{"compound": "α-Sn", "method": "DFT (LDA)", "volume [Å³ per atom]": 34.3, "measured": "volume = 34.19 Å³/atom (diffraction)"}
{"compound": "NaVSi2O6", "space_group": "C2/c", "method": "r2SCAN+U", "site magnetic moment (max.) [μ_B]": 1.52, "magnetisation μ0M [T]": 0.00, "ferromagnetic stabilization energy relative to the lowest competing magnetic order [meV per magnetic atom]": -7}
{"compound": "Bi2Ge3Te6", "space_group": "Cm", "method": "hybrid DFT (HSE06)", "computed bandgap energy [eV]": 0.66, "measured": "Bi2Ge3Te6 (R-3m): band gap = 0.24 eV (0 K, intrinsic conductivity against temperature)"}
{"compound": "ordered Cd0.5Zn0.5Te", "space_group": "R3m", "method": "HSE06@PBE", "computed minimum direct energy gap [eV]": 1.550}
{"compound": "LiAg", "space_group": "C2/m", "method": "DFT (r2SCAN)", "enthalpy of formation [eV atom⁻¹]": -0.15}
{"compound": "Ca3PdS4", "space_group": "C2/m", "method": "r2SCAN+rVV10", "volume [Å³ per atom]": 21.6}
{"compound": "monoclinic LiMnO2", "space_group": "C2/m", "method": "r2SCAN+U+rVV10", "site magnetic moment (max.) [μ_B]": 3.29, "magnetisation μ0M [T]": 0.00, "ferromagnetic stabilization energy relative to the lowest competing magnetic order [meV per magnetic atom]": -59, "measured": "LiMnO2 (Pmmn): ordered moment = 3.69 μB (for Mn, 11 K, neutron powder diffraction)"}
{"compound": "rock salt SrS", "space_group": "Fm-3m", "method": "DFT (r2SCAN)", "computed bandgap energy [eV]": 2.89, "measured": "band gap = 4.1 eV (298 K)"}
{"compound": "ordered In0.75Al0.25P", "space_group": "P3m1", "method": "GW (G0W0@PBE)", "computed minimum direct energy gap [eV]": 1.758, "measured": "In0.75Al0.25P (alloy, P63mc): band gap = 2.05 eV (nanostructure, 300 K, cathodoluminescence)"}
{"compound": "Na2Ba4O3", "space_group": "C222", "method": "DFT (r2SCAN)", "density [g cm⁻³]": 3.04, "formation energy ΔEcp relative to the most competing phases [meV per atom]": 85, "crystal binding energy relative to isolated atoms [eV atom⁻¹]": 3.87, "electronic density of states at the Fermi level N(EF) [per eV per atom]": 0.29}
{"compound": "orthorhombic perovskite LaScO3", "method": "r2SCANh", "computed bandgap energy [eV]": 5.52, "measured": "band gap = 6.0 eV (onset of optical conductivity)"}
{"compound": "Ni3OsAl4", "space_group": "Im-3m", "method": "PET-OMAD-S (machine-learned potential)", "volume [Å³ per atom]": 12.2}